Computed values

According to DFT-r2SCAN, SrAl2ZrO6 in P-1 has an atomic volume of 13.4 Å3/atom. According to PBEsol+D3, kesterite copper cadmium germanium selenide in I$\bar{4}$, no. 82 has an atomic volume of 22.1 Å3/atom. At the DFT-PBEsol level, NiZn2Cu5 in Pmmm shows an atomic volume of 11.7 Å3/atom. At the r2SCAN+U level, Y3Fe2Al3O12 in Ia-3d shows an atomic volume of 11.3 Å3/atom. According to DFT (LDA), tetragonal SrAu$_{2}$Te$_{2}$ in I4/mmm, no. 139 has an atomic volume of 25.4 Å3/atom. At the DFT-r2SCAN level, MgZrSe2 in P63/mmc shows an atomic volume of 20.2 Å3/atom. According to DFT-r2SCAN, triclinic CuAgIn$_{2}$S$_{2}$Se$_{2}$ in P1, no. 1 has an atomic volume of 24.5 Å3/atom. According to DFT-r2SCAN, inverse spinel Mg2SnO4 in Imma has an atomic volume of 11.5 Å3/atom. At the r2SCAN+rVV10 level, monoclinic Li$_{4}$(OH)$_{3}$Cl in P2$_{1}$/m, no. 11 shows an atomic volume of 10.7 Å3/atom. According to DFT-r2SCAN, HfPdIn2 in P4/mmm has an atomic volume of 19.4 Å3/atom. According to rev-vdW-DF2, hexagonal TiMoSe$_{2}$Te$_{2}$ in P$\bar{6}$m2, no. 187 has an atomic volume of 23.4 Å3/atom. According to DFT-r2SCAN, orthorhombic CuIrSiS$_{4}$ in Imma, no. 74 has an atomic volume of 16.6 Å3/atom. According to optB88-vdW, monoclinic CoAg$_{2}$Sn$_{4}$ in C2/m, no. 12 has an atomic volume of 22.2 Å3/atom. According to DFT-r2SCAN, rhombohedral DyNi12B6 in R-3m has an atomic volume of 9.8 Å3/atom. At the DFT-r2SCAN level, orthorhombic Cu$_{2}$FeS$_{3}$ in Imm2, no. 44 shows an atomic volume of 17.8 Å3/atom. According to OFR2, monoclinic titanium trisulfide in P2$_{1}$/m, no. 11 has an atomic volume of 18.6 Å3/atom. When it is measured, the volume is 18.12 Å³/atom (293 K, diffraction). At the optB88-vdW level, orthorhombic cobalt monosilicide in Pnma, no. 62 (biaxial ε$_{∥}$ = +1.2%, (001) plane) shows an atomic volume of 11.9 Å3/atom. At the DFT-r2SCAN level, tetragonal Cr$_{5}$B$_{4}$ in P$\bar{4}$m2, no. 115 shows an atomic volume of 8.7 Å3/atom. At the DFT-r2SCAN level, tetragonal BaSn in I4$_{1}$/amd, no. 141 shows an atomic volume of 40.2 Å3/atom. Experimentally, BaSn (Cmcm) has a volume of 38.53 Å³/atom (diffraction). At the DFT-r2SCAN level, monoclinic ZrNbO$_{3}$N in P2$_{1}$, no. 4 shows an atomic volume of 11.3 Å3/atom. At the r2SCAN+rVV10 level, triclinic C$_{12}$H$_{14}$N$_{10}$O in P$\bar{1}$, no. 2 shows an atomic volume of 9.2 Å3/atom. At the DFT-HSE06 level, hexagonal SrAuSb in P$\bar{6}$m2, no. 187 (under uniaxial strain of +0.8% in the [11$\bar{2}$0] direction) shows an atomic volume of 28.5 Å3/atom. Experimentally, unstrained SrAuSb (P63/mmc) has a volume of 27.40 Å³/atom (diffraction). According to DFT (LDA), tetragonal RhPdAs in P4/nmm, no. 129 has an atomic volume of 14.8 Å3/atom. At the DFT-r2SCAN level, hexagonal BaNbS$_{3}$ in P6$_{3}$/mmc, no. 194 shows an atomic volume of 23.7 Å3/atom. At the DFT-r2SCAN level, trigonal ordered In$_{0.25}$Al$_{0.75}$N in P3m1, no. 156 shows an atomic volume of 11.6 Å3/atom. According to DFT-PBEsol, tetragonal LaTaGe in P4/nmm, no. 129 has an atomic volume of 22.6 Å3/atom. At the DFT-r2SCAN level, orthorhombic tungsten digermanide in Pnma, no. 62 shows an atomic volume of 15.7 Å3/atom. According to DFT-HSE06, trigonal Co$_{6}$CAs$_{2}$ in P$\bar{3}$1m, no. 162 (pressurized to 10 GPa) (remark: doubtful) has an atomic volume of 12.2 Å3/atom. According to r2SCAN+rVV10, trigonal Ca$_{3}$Cu$_{2}$Zn$_{2}$P$_{4}$ in P$\bar{3}$m1, no. 164 (under uniaxial strain of -4.5% in the [0001] direction) has an atomic volume of 17.9 Å3/atom. Experimentally, unstrained Ca3Cu2Zn2P4 (P-3m1) has a volume of 18.71 Å³/atom (diffraction). According to TPSS, rhombohedral GaAlNP in R3m, no. 160 (pressurized to 2 GPa) has an atomic volume of 15.5 Å3/atom. At the DFT-PBEsol level, orthorhombic TaNb$_{2}$V$_{3}$Mn$_{6}$ in Cmmm, no. 65 (remark: doubtful: it relaxed to a cell whose proportions differ from the given one's by over 8%) shows an atomic volume of 12.7 Å3/atom. At the r2SCAN+rVV10 level, triclinic CuSn$_{3}$As$_{5}$ in P1, no. 1 shows an atomic volume of 25.7 Å3/atom.